Formula	Symmetry	Case	Method	Remark	Result	lab value
bcc Fe	-	vanadium at a substitutional site, 1 of 32 replaced	r²SCAN+rVV10	doubtful	density of states within about 0.4 eV of the Fermi energy 0.706 states/eV per atom; spin polarisation near the Fermi level -55.79 %; net μ_spin per cell 78.01 μB; largest atomic spin magnetic moment 2.781 μB	-
RuAsTe	P21/c, #14	-	PBEsol	-	lowest q = 0 optical phonon frequency ν_opt (minus sign if imaginary) 90.38 cm-1	-
RbNiO6I	P312, #149	at 6 gigapascals	PBEsol	doubtful: two programs disagree under PBEsol	median of the optical transition energies 3.771 eV	-
K2PtS2	Immm, #71	-	r²SCAN+rVV10	-	V/N 23.6 Å³ per atom	volume 23.82 Å³/atom (diffraction)
Sr2Ca6Ru	Fm-3m, #225	-	r2SCAN	-	shear modulus 7.4 GPa; Young's modulus 19.2 GPa; Poisson coefficient 0.30; crystallographic density D_x 2.29 g/cc; bulk modulus −V(∂P/∂V) 16.0 GPa; Ranganathan–Ostoja-Starzewski anisotropy index 1.2	-
Ni(BF4)2	C2/c, #15	-	r²SCAN+U+rVV10	-	magnetisation μ_0M 0.18 T	-
rhombohedral Pt3Te4(0001)/orthorhombic La4O4Se3(100) stack	-	-	r²SCAN+rVV10	this method failed a lab check: work of separation	interface separation energy 0.372 J/m2	-
CeHPo	P-6m2	-	r2SCAN	-	energy of cohesion 4.02 eV atom⁻¹; crystallographic density D_x 8.26 g/cc; E_form (SOC) -1.127 eV atom⁻¹	-